compound	space group	system	theory	result	lab value
triclinic Pb6B10O21	P-1	-	HSE06	theoretical smallest valence-to-conduction band separation at the same k-point 4.81 eV; theoretical SOC-corrected band gap 4.14 eV; theoretical minimum direct band gap with spin-orbit coupling 4.59 eV	-
monoclinic Sc4As2TeSe	P2/m	-	r²SCAN	resistivity–mean free path product along the worst axis 27.9 ×10⁻¹⁶ Ω m²	-
orthorhombic zinc titanium oxide Zn3Ti2O7	Cmc2_1	conduction electrons	HSE06 with spin–orbit coupling	thermoelectric power (TEP) at 900 K with doping of 1e+18 per cubic centimetre -847 uV/K; thermoelectric power (TEP) at 900 K with doping of 1e+19 per cubic centimetre -649 uV/K; thermoelectric power (TEP) at 900 K with doping of 1e+20 per cubic centimetre -451 uV/K; thermoelectric power (TEP) at 900 K with doping of 1e+21 per cubic centimetre -256 uV/K	-
rhombohedral Y8PTe4S3	R-3m	-	r²SCAN+rVV10	resistivity–mean free path product along the worst axis 90.0 ×10⁻¹⁶ Ω m²	-
tetragonal cesium nickel fluoride Cs3NiF7	P4/mbm	-	r²SCAN+U	average volume per atom 19.3 Å^3/atom	volume 19.42 Å³/atom (diffraction)
monoclinic ClO2BF4	Cc	-	r²SCAN+rVV10	ΔH_f -1.72 eV/atom	-
orthorhombic yttrium gallium silicide Y6GaSi2	Immm	-	r²SCAN	yttrium 4d occupation number per atom 2.0; yttrium 4d band centre (filled states only, Fermi level at zero) -1.57 eV; gallium 4s occupation number per atom 1.2; gallium 4s band centre (filled states only, Fermi level at zero) -6.16 eV; gallium 4p occupation number per atom 2.6; gallium 4p band centre (filled states only, Fermi level at zero) -1.66 eV	-
triclinic C15H9NO3	P-1	-	r²SCAN+rVV10	electron effective mass at 27° from the a axis 6.9 m0; conduction-band effective mass at 11° from [101] 9.4 m0; electron effective mass at 15° from the normal to the ac plane 19 m0	-
HfRuGa	P-62m	-	r²SCAN	ε′(633 nm) 9.7; ε_2 at 633 nm 25	-
LaCrGeO5	Pbam	-	r²SCAN+U	K_0 181 GPa	-
orthorhombic intermetallic Cu2Au	Cmcm	-	r²SCAN	d_NN(Cu–Cu) 2.59 Å; nearest-neighbour bond length d(Cu–Au) 2.62 Å	-
tetragonal magnesium manganese iron sulfide MgMnFeS3	P4/nmm	-	r²SCAN+rVV10	average volume per atom 18.8 Å^3/atom	-
rhombohedral lithium thallium uranium sulfide LiTl3U3S8	R-3m	-	r²SCAN+rVV10	energy above the convex hull 50 meV/atom; cohesive energy (E_coh) 4.76 eV/atom; mass per unit volume 6.52 g/cm3; DFT+SOC formation energy -1.308 eV/atom	-
Mg2ZnP2	P3m1	-	r²SCAN with spin–orbit coupling	magnitude of the valence-band spin splitting 0.00 meV; conduction-band spin splitting 0.00 meV	-
Al4VO7	Cmcm	at 300 K	r²SCAN+U	cubic-to-harmonic force ratio in percent at classical thermal displacements 14; percentage contribution of four-phonon processes to the scattering of heat-carrying phonons 6; percentage of lattice thermal conductivity from wave-like tunnelling 3	-
orthorhombic Ba2GdC2O6F3	Pbcn	-	r²SCAN	V_zz at the Ba nucleus -7.62 ×10²¹ V/m²; Ba quadrupolar asymmetry parameter η_Q 0.57; unsigned quadrupole coupling constant (QCC) of Ba 43.5 MHz; highest-frequency Ba NQR line 22.9 MHz; V_zz at the Gd nucleus 3.15 ×10²¹ V/m²; Gd quadrupolar asymmetry parameter η_Q 0.54	-